{"formula": "orthorhombic GeS", "case": "vacant sulfur site, at the allowed chemical potentials that minimize its formation energy", "xc": "r2SCAN+rVV10 with HSE06 band edges", "remark": "further charges may be stable", "formation energy with Fermi level at valence band top (charge +2) [eV]": 0.98, "formation energy with Fermi level at valence band top (charge +1) [eV]": 1.33, "formation energy with Fermi level at valence band top (charge 0) [eV]": 1.83, "formation energy with Fermi level at valence band top (charge -1) [eV]": 2.83, "formation energy with Fermi level at valence band top (charge -2) [eV]": 3.98}
{"formula": "Heusler Mn2VGa", "xc": "DFT-LDA", "volume [Å³/atom]": 11.4, "expt.": "volume = 14.15 Å³/atom (diffraction)"}
{"formula": "Y3Cu9Al2 (123) surface", "sg": "No. 71", "xc": "r²SCAN", "work function [eV]": 3.79}
{"formula": "LaAg2PuO2Se2", "sg": "P4mm", "xc": "r²SCAN", "energy above hull [meV/atom]": 24, "cohesive energy [eV/atom]": 5.04, "density [g/cm³]": 8.37, "formation energy with spin-orbit coupling [eV/atom]": -2.080}
{"formula": "Co4BC", "sg": "Fdd2", "xc": "HISS", "theoretical band gap [eV]": 0.00}
{"formula": "ZnFeGe2O6", "sg": "P21/c", "xc": "r2SCAN+U shifted to the HSE06 gap", "refractive index at long wavelengths": 1.88, "electronic permittivity": 3.52, "refractive index at 589 nm": 1.92, "birefringence at long wavelengths": 0.032, "birefringence at 589 nm": 0.033, "onset of direct absorption at 1 per μm [eV]": 3.79}
{"formula": "PbP7", "sg": "No. 14", "case": "electron transport", "xc": "HSE06 + SOC", "highest power factor over relaxation time (300 K) [×10¹⁰ W/(m K² s)]": 9.7, "highest power factor over relaxation time (600 K) [×10¹⁰ W/(m K² s)]": 18, "highest power factor over relaxation time (900 K) [×10¹⁰ W/(m K² s)]": 24}
{"formula": "Rb2Ag2SrI6", "sg": "No. 12", "xc": "r2SCAN+rVV10", "energy above hull [meV/atom]": 77, "cohesive energy [eV/atom]": 2.89, "density [g/cm³]": 4.28, "formation energy with spin-orbit coupling [eV/atom]": -1.177}
{"formula": "TmPd2Ge", "sg": "Pnma", "xc": "r²SCAN", "mean interband ε2 from 800 to 2500 nm": 30}
{"formula": "ZnNi2AuN", "sg": "No. 123", "xc": "r²SCAN", "lowest optical phonon at the zone centre (negative if imaginary) [cm⁻¹]": 80.30}
{"formula": "HfZr2Rh4As4", "sg": "Pm", "xc": "HSE", "theoretical band gap [eV]": 0.00}
{"formula": "NpZr3N6", "sg": "R-3", "xc": "r²SCAN", "bulk modulus [GPa]": 211}
{"formula": "Ni3O8", "sg": "No. 148", "xc": "SevenNet-l3i5 (machine-learned potential)", "remark": "not the ground state", "shear modulus (Hill average) [GPa]": 43.38, "Young's modulus (Hill average) [GPa]": 113.2, "elastic constant C11 [GPa]": 158.7, "elastic constant C12 [GPa]": 75.26, "elastic constant C13 [GPa]": 60.93, "elastic constant C33 [GPa]": 160.9}
{"formula": "Rb4MnF6", "sg": "No. 167", "xc": "r2SCAN+U", "electron density of states mass [m_e]": 0.32, "effective density of conduction states at 300 K [per cm³]": 4.6e+18, "distance to the next conduction band of its spin [eV]": 1.56, "distance to the conduction bottom of the other spin [eV]": 0.17, "hole density of states mass [m_e]": 23, "effective density of valence states at 300 K [per cm³]": 2.7e+21}
{"formula": "WAs2", "sg": "No. 12", "case": "tantalum replacing tungsten, doped with 8.33% tantalum", "xc": "HSE", "density of states within about 0.4 eV of the Fermi level [states/eV per atom]": 0.314}
{"formula": "Sc4Au5Al", "sg": "No. 123", "xc": "r²SCAN", "absorption of a small sphere in water (400 to 700 nm) [μm²/μm³]": 26, "absorption of a small sphere in water (700 to 1350 nm) [μm²/μm³]": 5.9}
{"formula": "Ag2CdSnSeS3", "sg": "No. 6", "xc": "r²SCAN", "volume [Å³/atom]": 25.7}
{"formula": "ordered InP0.5As0.5", "sg": "No. 164", "xc": "PET-OMat-S (machine-learned potential)", "formation energy [eV/atom]": 0.04}
{"formula": "MgO", "sg": "No. 225", "xc": "BEEF-vdW", "bulk modulus [GPa]": 148, "expt.": "bulk modulus = 162.8 GPa (periclase, 298 K, adiabatic, Voigt-Reuss-Hill average)"}
{"formula": "Ag3CdHg2P3S12", "sg": "No. 5", "xc": "PET-MAD-S 1.6 (machine-learned potential)", "shear modulus (Hill average) [GPa]": 9.32, "Young's modulus (Hill average) [GPa]": 25.48, "highest zone-centre vibration of the computed cell [cm⁻¹]": 532.5, "energy of mixing from AgHgPS4 and AgCdPS4 in the I-4 structure [meV/atom]": -0.153, "Poisson's ratio (Hill average)": 0.367, "longitudinal speed of sound in a polycrystal [km/s]": 3.240}
{"formula": "Zr2TcIn", "sg": "P4/mmm", "xc": "r²SCAN", "phonon-limited resistivity at 300 K along the best direction [μΩ cm]": 30.82}
{"formula": "Sr3LaY2Te6", "sg": "C2/m", "xc": "r2SCAN+rVV10", "theoretical band gap [eV]": 0.00}
{"formula": "Zr2NiAl3", "sg": "No. 166", "xc": "r²SCAN", "width of hyperbolic range [eV]": 0.00, "mean interband ε2 from 800 to 2500 nm": 47}
{"formula": "Ca5SnTe6", "sg": "No. 12", "xc": "r2SCAN and r2SCAN+rVV10", "electronic permittivity": 7.24, "ionic permittivity": 9.53, "refractive index": 2.69, "birefringence": 0.009, "reflectance below the gap": 0.210, "electronic polarisability [Å³ per formula unit]": 62.2}